Formula, Space group, System, Method, Result, experiment
wurtzite GaN, P63mc, -, PET-OMAD-S (machine-learned potential), lowest optical phonon at the zone centre (negative if imaginary) 132.5 cm⁻¹; mean linear thermal expansion coefficient at 300 K 4.389 10⁻⁶/K; thermal expansion coefficient across the c axis at 300 K 3.838 10⁻⁶/K; thermal expansion coefficient along the c axis at 300 K 5.489 10⁻⁶/K; mean Grüneisen parameter at 300 K 0.913; heat capacity at constant pressure at 300 K 35.98 J/(mol K), "linear thermal expansion coefficient = 5.6 10⁻⁶/K, linear thermal expansion coefficient = 5.59 10⁻⁶/K (hexagonal, in the basal plane), linear thermal expansion coefficient = 3.17 10⁻⁶/K (along c, 300 K), heat capacity = 35.3 J/(mol K) (wurtzite, 300 K)"
rock-salt ZnO, -, -, PBEsol, mean linear thermal expansion coefficient at 300 K 13.79 10⁻⁶/K; mean Grüneisen parameter at 300 K 2.119; heat capacity at constant pressure at 300 K 44.24 J/(mol K); entropy at 298.15 K 48.10 J/(mol K), "ZnO (Fm-3m): linear thermal expansion coefficient = 15.9 10⁻⁶/K (nanostructure, 298 K, X-ray powder diffraction); ZnO (P63mc): Grüneisen parameter = 0.81, standard entropy = 10.4 cal/(mol K) (298 K, heat capacity integration); ZnO (zincite, P63mc): heat capacity = 40.25 J/(mol K) (298 K)"
triclinic MoCuF6, "P-1, #2", -, "harmonic phonons (r2SCAN+U, with PBEsol+U's Born charges)", "vibrational entropy at 298 K by r2SCAN+U 196.8 J/(mol K); lowest phonon among the waves that double the cell (negative if imaginary) by r2SCAN+U 44 cm⁻¹; ratio of the lowest phonon gap's upper edge to its lower (1 if there is no gap) by r2SCAN+U 1.06; highest phonon at Γ without the LO shift by r2SCAN+U 603 cm⁻¹; most imaginary phonon (negative, or 0 if there is none) by r2SCAN+U 0 cm⁻¹; lowest optical phonon at Γ (negative if imaginary) by r2SCAN+U 114 cm⁻¹", -
monoclinic Y2C2HCl, "Cm, #8", -, "r2SCAN+rVV10, harmonic", ratio of the lowest phonon gap's upper edge to its lower (1 if there is no gap) by r2SCAN 1.03; zero-point energy by r2SCAN 78.4 meV per atom; vibrational entropy at 298 K by r2SCAN 127.2 J/(mol K), -
BN, F-43m, -, PBEsol, mean linear thermal expansion coefficient at 300 K 1.626 10⁻⁶/K; mean Grüneisen parameter at 300 K 0.825; heat capacity at constant pressure at 300 K 16.232 J/(mol K); entropy at 298.15 K 6.720 J/(mol K), "linear thermal expansion coefficient = 4.6 10⁻⁶/K (cubic, ceramic, 298 to 1273 K), heat capacity = 14.9 J/(mol K) (zincblende, 300 K); BN (phase not stated): standard entropy = 14.81 J/(mol K) (298.15 K)"
HfRuPtSi2, I-4m2, -, PBEsol, lowest optical phonon at the zone centre (negative if imaginary) 82.24 cm⁻¹; mean linear thermal expansion coefficient at 300 K 8.158 10⁻⁶/K; mean Grüneisen parameter at 300 K 2.167; heat capacity at constant pressure at 300 K 113.00 J/(mol K); entropy at 298.15 K 153.80 J/(mol K), -
rutile NiF2, P42/mnm, -, "harmonic phonons (r2SCAN+U, with PBE+U's Born charges)", mean phonon frequency by r2SCAN+U 291 cm⁻¹; top of the phonon spectrum by r2SCAN+U 553 cm⁻¹; zero-point energy by r2SCAN+U 54.2 meV per atom; harmonic heat capacity at 298 K by r2SCAN+U 62.4 J/(mol K), "heat capacity = 64.2 J/(mol K) (rutile, 300 K)"
orthorhombic RhTaGe, "Pnma, #62", element: Ge, "r2SCAN, harmonic", ratio of the lowest phonon gap's upper edge to its lower (1 if there is no gap) by r2SCAN 1.08; zero-point energy by r2SCAN 32.4 meV per atom; vibrational entropy at 298 K by r2SCAN 97.8 J/(mol K); mean frequency of Ge's vibrations by r2SCAN 227 cm⁻¹; mean force constant of Ge by r2SCAN 241 N/m; root-mean-square displacement of Ge along one axis at 0 K by r2SCAN 0.035 Å, -
orthorhombic Zn2SbN3, "Imm2, #44", element: Sb, "a learned potential, harmonic, at constant volume, on a structure that the potential relaxed and DFT didn't", harmonic heat capacity at 298 K by a learned potential 111.6 J/(mol K), -
tetragonal Zr2RbN3, "I4/mmm, #139", -, "PBEsol, harmonic", ratio of the lowest phonon gap's upper edge to its lower (1 if there is no gap) by PBEsol 1.08; zero-point energy by PBEsol 60.1 meV per atom; vibrational entropy at 298 K by PBEsol 131.4 J/(mol K); harmonic heat capacity at 298 K by PBEsol 119.4 J/(mol K), -
hexagonal Zr5BSb3, "P63/mcm, #193", -, "a learned potential, quasi-harmonic to first order, at constant pressure, on a structure that the potential relaxed and DFT didn't", heat capacity at constant pressure at 300 K by a learned potential 207.9 J/(mol K), -
monoclinic Hg3Te2I2, "C2, #5", -, "PBEsol, harmonic, at constant volume", harmonic heat capacity at 298 K by PBEsol 172.2 J/(mol K), -